AlAgIrZr (space group F$\bar{4}$3m) was studied in DFT-LDA, where its formation energy equals -0.6 eV atom⁻¹.
A neutral O self-interstitial (O$_{\mathrm{i}}$) in 6H-FeBaO$_{3}$ (space group P6$_{3}$/mmc) (supercell size: 30 atoms) was studied in r²SCAN+rVV10, where its average DOS within approximately ±0.4 eV of the Fermi level equals 0.225 states/eV per atom, its spin polarization near E$_{F}$ equals -85.74 %, its net spin magnetization integrated over the cell equals 20 μB and its highest spin magnetic moment among all atomic sites equals 3.752 μB.
Within r2SCAN meta-GGA, AlAu$_{6}$Y$_{2}$ (space group P$\bar{3}$m1) is found to have an interband contribution to ε$_{2}$ at 3 eV of 4.2 and an interband contribution to ε$_{2}$ at 5 eV of 7.2.
CuAg$_{2}$AsSe$_{4}$ (space group I$\bar{4}$) was studied in SevenNet-0 (machine-learned potential), where its minimum optical phonon frequency ω$_{min}$ at the Γ point (imaginary modes negative) equals 15.89 cm^-1.
A chemically disordered alloy of AlAs$_{0.754}$P$_{0.246}$ (space group F$\bar{4}$3m) was studied in r2SCAN meta-GGA, where its volume per atom equals 22 A^3/atom.
Experiment gives La2S3 (Pnma) a formation enthalpy of -1184 kJ/mol. lanthanum sulfide (space group Pnma) was studied in r²SCAN+rVV10, where its formation energy equals -2.5 eV atom⁻¹.
SiSe$_{2}$F$_{5}$ (space group C2/m) was studied in r²SCAN+D3(BJ), where its formation energy equals -2.3 eV atom⁻¹.
HoMoO₄F (space group P2₁/c) was studied in r2SCAN meta-GGA, where its K/μ equals 2.26, its longitudinal acoustic velocity equals 5.07 km/s, its sound velocity v$_{T}$ (shear mode) equals 2.68 km/s, its Debye velocity equals 2.99 km/s, its Debye temperature equals 372 K and its amorphous limit of the lattice thermal conductivity equals 1.0 W/m·K.
Within r2SCAN meta-GGA, Cu$_{8}$Mg$_{3}$Sc (space group R3m) is found to have an interband contribution to ε$_{2}$ at 0.5 eV of 126, an interband contribution to ε$_{2}$ at 0.75 eV of 50, an interband contribution to ε$_{2}$ at 1 eV of 38, an interband contribution to ε$_{2}$ at 1.25 eV of 26, an interband contribution to ε$_{2}$ at 1.5 eV of 16 and an interband contribution to ε$_{2}$ at 2 eV of 13.
Rh$_{4}$La$_{2}$GeSb$_{3}$ (space group P$\bar{4}$m2) was studied in r2SCAN meta-GGA, where its net spin moment with SOC equals 0.65 μB per formula unit.
Within r2SCAN meta-GGA, Zn$_{4}$Au$_{3}$Rh (space group P4/mmm) is found to have a volume per atom of 15 A^3/atom.
Within DFT (PBEsol), Al$_{5}$Ti$_{2}$Sc (space group P4/mmm) is found to have a magnetic moment of 0.0 μB/atom.
When TiNBr (Pmmn) is measured, the volume is 18.26 Å³/atom (diffraction). titanium nitride bromide (space group R$\bar{3}$m) was studied in MACE-MPA-0+D3(BJ) (machine-learned potential), where its volume per atom equals 17 A^3/atom.
A N self-interstitial (N$_{\mathrm{i}}$) in GaIn$_{3}$N$_{4}$ (space group Cm) (chemical potential limit: equilibrium with host decomposition phases) was studied in r²SCAN with HSE06 band edges (remark: further charges may be stable), where its ΔE$_{f}$(q = +3) with the Fermi energy at the VBM equals 1.64 eV.
moganite-type aluminum phosphate was studied in r2SCAN meta-GGA, where its C11 equals 85.1 GPa, its C12 equals 4.7 GPa, its C13 equals 7.7 GPa, its C22 equals 54.2 GPa, its C23 equals -1.3 GPa and its C33 equals 55.7 GPa.
CoCuKCl$_{5}$ (space group C2/c) was studied in HSE06 hybrid DFT, where its calculated E$_{gap}$ equals 2.2 eV.
Immm Nb3B4(001) on Pm-3m CsPbCl3(110) was studied in r²SCAN+rVV10 with HSE06 band edges (remark: this method failed a lab check: a barrier's change between two metals on one substrate), where its p-type SBH equals 0.632 eV.
Within r²SCAN+U, ZrV(PO4)2 (space group C2/m) is found to have an EFG V$_{zz}$ (Zr) of -9.57 ×10²¹ V/m², a (V$_{xx}$ − V$_{yy}$)/V$_{zz}$ at the Zr site of 0.44, a modulus of the zirconium nuclear quadrupole coupling e²Qq/h of 40.7 MHz, a highest pure quadrupole resonance frequency of zirconium of 11.8 MHz, an EFG V$_{zz}$ (V) of -6.40 ×10²¹ V/m² and a (V$_{xx}$ − V$_{yy}$)/V$_{zz}$ at the V site of 0.07.
P4/mmm TaRu(101) on R-3m KPrS2(10-14) was studied in r²SCAN+rVV10 with HSE06 band edges (remark: this method failed a lab check: a barrier's change between two metals on one substrate; 4f levels left out), where its n-type SBH equals 0.19 eV and its p-type SBH equals 2.88 eV.
A neutral Te vacancy (V$_{\mathrm{Te}}$) in germanium telluride (space group R$\bar{3}$m) (in the tellurium-rich limit) was studied in r²SCAN+rVV10, where its formation energy before geometry optimization equals 2.31 eV.
Within rVV10, AlInP$_{2}$ (space group I$\bar{4}$2d) ((001) biaxial strain, ε = -1.5%) is found to have a minimum optical phonon frequency ω$_{min}$ at the Γ point (imaginary modes negative) of 79.58 cm^-1.
VNpCa$_{2}$O$_{6}$ (space group P2$_{1}$/c) was studied in r²SCAN+U, where its E$_{hull}$ equals 87 meV/atom and its calculated density equals 6.09 g/cm^3.
Experimentally, HgS (P3221) has a band gap of 2.0 eV (red form). alpha-mercury sulfide was studied in HSE06 hybrid DFT, where its calculated E$_{gap}$ equals 2.2 eV.
AlGaAs$_{2}$ (space group R3m) was studied in r2SCAN meta-GGA, where its orientationally averaged effective hole mass (harmonic average) equals 0.184 m_0.